Simulation summary

compound, symmetry, system, functional, remark, computed Eg [eV], measured
Zn3In2Se6, R3, -, LDA+U, -, 0.86, -
Li2CdGeBr6, R3, -, GGA-PBEsol, -, 2.44, -
Ca2RhPt4Ge3, P-4m2, -, r²SCAN, -, 0.00, -
intermetallic BaPdZn₃, Pm3̄m, -, r²SCAN, -, 0.00, -
FeSi-type ruthenium monosilicide, -, +0.75% (001) biaxial strain, HSE, -, 0.70, unstrained RuSi (P213): band gap = 0.31 eV (activated resistivity)
potassium aurate(III), Pmmm, -, HSE, -, 2.87, -
Ca₃Na₂Br₆Cl₂, R3̄m, -, HSE, -, 5.90, -
Er₂O₂CN₂, P3̄m1, -, GW (G₀W₀@r²SCAN), 4f levels left out, 6.02, -